Calculated properties

Formula; Space group; System; lab value; Functional; Remark; Formation energy [eV per atom]
LaIr6Sn4; P-6m2; -; -; r2SCAN; -; -0.28
rhombohedral europium oxide fluoride; -; -; -; r2SCAN; -; -3.63
TaZr3Ti2N6; P-3m1; -; -; HSE06; -; -1.66
CsNa2Bi; Pmmn; -; -; HSE06; -; -0.45
Y4CuZn2Ga; R-3m; -; -; HSE06; doubtful: it includes the strain energy of another functional's geometry; -0.43
ZnBe2N2; P-3m1; no spin; -; HSE06; -; -0.67
Cu2ZnSiSe4 (copper zinc silicon selenide); Pmn2_1; -; -; r²SCAN+rVV10; -; -0.47
Bi2TcO5; P4/ncc; -; -; r²SCAN+rVV10; -; -1.36
Rb3Ac3UTe8; R-3m; -; -; r²SCAN+rVV10; -; -1.57
RuNi; P-3m1; -; -; PET-OMat-S (machine-learned potential); -; 0.11
HfNbZr2Ti4As4; Amm2; -; -; PBEsol; -; -0.95
romarchite (tin(II) oxide); -; -; formation enthalpy -285.8 kJ/mol (298 K, Barin thermochemical tables); BEEF-vdW; -; -1.31